formula & space group & method & mean atomic volume [Å^3/atom] & lab value \\
\hline
RuAl$_3$ & P6$_3$/mmc & r2SCAN & 15.2 & - \\
Ga2SnGeS6 & Fdd2 & r2SCANh & 24.3 & volume = 23.79 Å³/atom (298 K, diffraction) \\